Simulation summary

1. ScZr3C3 (Cm): r2SCAN+rVV10 ΔEf -0.89 eV atom⁻¹
2. ZrTiSbAs (P-6m2, hexagonal): r2SCAN meta-GGA reflectance at a wavelength of 450 nm 47 %, reflectance at a wavelength of 550 nm 49 %, reflectance at a wavelength of 633 nm 48 %, reflectance at a wavelength of 650 nm 48 %
3. Lu2Si2O7 (P2_1/c, monoclinic): r2SCAN meta-GGA (remark: without LO-TO splitting) highest optical phonon frequency at Γ 1151 1/cm
4. Zn2SnSiP4 (I-4), Sb on Sn's site, in the growth that favours it most: r2SCAN with HSE06 band edges formation energy (charge +1, Fermi level at VBM) 0.10 eV, formation energy (charge 0, Fermi level at VBM) 1.50 eV, formation energy (charge -1, Fermi level at VBM) 3.28 eV
5. LiBa2Th2ONF8 (I-4m2): HSE06 hybrid DFT theoretical smallest valence-to-conduction band separation at the same k-point 5.08 eV
6. Ni6RhIr (P-6m2, hexagonal): r2SCAN meta-GGA total magnetic moment per atom 0.86 μ_B/atom
7. BaF2(111) grown on AlGaN2(100) [wurtzite (11-20)]: r2SCAN+rVV10 with HSE06 band edges valence band offset (BaF2 relative to AlGaN2) -4.58 eV, conduction band offset (BaF2 relative to AlGaN2) -0.132 eV
8. CaLaNiFeO6 (Pc, monoclinic), at 300 kelvin: r2SCAN+U frequency ω at which the normalized cumulative κL reaches 50% 57 1/cm, frequency ω at which the normalized cumulative κL reaches 90% 283 1/cm
9. Lu2Ni2In (P4/mbm, tetragonal): r2SCAN meta-GGA mean atomic volume 18.6 A^3/atom
10. Fm-3m Ni(110) on P63/mmc Tl(0001): r2SCAN+rVV10 work of separation per unit area 2.38 J/m², minimum interfacial distance 2.63 Å, work function difference (Ni minus Tl) 0.645 eV
11. Mn2CrS6 (C2/m, monoclinic): r2SCAN+rVV10 shear modulus G 18.0 GPa, modulus of elasticity 47.3 GPa, Poisson's ratio (μ) 0.31, D_calc 3.58 g cm⁻³, incompressibility K 35.5 GPa, universal anisotropy factor AU 6.0
12. Sc3TiN3 (Cm), spin-orbit: if heavy: r2SCAN with the coupling to phonons Sommerfeld coefficient γ (r2SCAN, SOC-corrected where applicable) 9.80 mJ/(mol K²)
13. FePd4Au3 (P4/mmm, tetragonal): r2SCAN meta-GGA plasma frequency ωp 5.10 eV, RMS Fermi velocity 7.11 ×10⁵ m/s, ρ0λ product 15.6 ×10⁻¹⁶ Ω m², lowest free-carrier plasma energy 4.92 eV, largest principal plasma frequency 5.19 eV, best-axis ρλ 14.4 ×10⁻¹⁶ Ω m²
14. Ba3SrTi4O12 (I4mm, tetragonal), pair of Ba_Sr and Sr_Ba antisite defects, charge: 0: r2SCAN meta-GGA E_f (close antisite pair) -0.02 eV
15. CuIn5 (P4/mmm, tetragonal), -4.5% biaxial strain in (100), no Poisson relaxation: HSE06 hybrid DFT theoretical energy gap 0.00 eV
16. TaB (Cmcm, orthorhombic): DFT-LDA mean atomic volume 10.9 A^3/atom; vs measured: volume = 11.21 Å³/atom (diffraction)
17. NaBiTe2 (R-3m, rhombohedral): r2SCAN shifted to the HSE06 gap+SOC n(E ⊥ c) at 589 nm 4.51, index of refraction along c at a wavelength of 589 nm 4.54
18. Hf4CN3 (I4/mmm, tetragonal): r2SCAN meta-GGA root mean square Fermi velocity 9.63 10⁵ m/s, unscreened plasma frequency along a 7.99 eV, ħω_p,b 7.99 eV, plasma frequency along the c axis 4.89 eV
19. AlCl3, substitutional tin impurity at the aluminum site (Sn_{Al}) in a sheet, substituted fraction x = 1/8: mBEEF electron affinity (EA) 5.69 eV
20. Ba3Pt7Ag2 (R-3m, rhombohedral): r2SCAN meta-GGA barium 5p occupation number per atom 6.0, occupied Ba 5p band center relative to the Fermi level -13.39 eV, platinum 5d occupation number per atom 9.2, occupied Pt 5d band center relative to the Fermi level -2.80 eV, silver 4d occupation number per atom 9.8, occupied Ag 4d band center relative to the Fermi level -4.86 eV
21. MoSSe (R3m, rhombohedral), 2D sheet, thickness of 2 layers: MS1 electron effective mass m* 0.47 mₑ
22. Li2KAsI6 (R-3, rhombohedral): HSE06 hybrid DFT mean atomic volume 39.1 A^3/atom
23. Zn3SeTe2 (C222, orthorhombic): r2SCAN meta-GGA electron effective mass m* 0.09 mₑ
24. YPd15Sb4 (P4/mmm, tetragonal): r2SCAN meta-GGA average volume of yttrium atoms by Bader partitioning 13.1 Å^3, average volume of palladium atoms by Bader partitioning 16.4 Å^3, average volume of antimony atoms by Bader partitioning 17.4 Å^3
25. Sc3ZrSn2 (Cmmm, orthorhombic): r2SCAN meta-GGA ΔEf -0.56 eV atom⁻¹
26. Fe3Co3Si2 (R3m, rhombohedral): r2SCAN meta-GGA (remark: without LO-TO splitting) highest optical phonon frequency at Γ 346 1/cm
27. Cs2PtCl4 (P4/mmm, tetragonal): HSE06 hybrid DFT high-frequency dielectric constant ε∞ 2.58, RI 1.61, refractive index anisotropy (Δn) 0.092, sub-bandgap reflectance 0.054, αel 20.5 Å³ per formula unit
28. SrHfPb2O6 (F-43m, cubic): TASK (remark: doubtful) directionally averaged hole effective mass (harmonic mean) 1.501 mₑ
29. Mo2WTiSi4 (Pmm2, orthorhombic): MACE-MPA-0 (machine-learned potential) (remark: doubtful: it relaxed to a cell whose proportions differ from the given one's by over 8%) GH 71.43 GPa, polycrystalline Young's modulus (Hill) 187.4 GPa, VRH Poisson's ratio 0.312, polycrystalline longitudinal sound velocity 5.971 km/s, polycrystalline shear wave velocity 3.121 km/s, θD from elastic constants 419.9 K
30. YPd4 (P4/m, tetragonal): r2SCAN meta-GGA D_calc 10.21 g cm⁻³, E_compound − E_competing phases 12 meV atom⁻¹, cohesive energy 4.80 eV atom⁻¹, electronic density of states at the Fermi level N(EF) 0.56 per eV per atom
31. Ca2AlOsO6 (P2_1/c, monoclinic): r2SCAN meta-GGA total magnetic moment per atom 0.00 μ_B/atom
32. Y2Ag2Cd3 (C2/m, monoclinic), using the Y2Ag2Al3 cell parameters: r2SCAN meta-GGA average nearest-neighbour interatomic distance 2.757 Å, mean first-shell distance at the Cd site 2.738 Å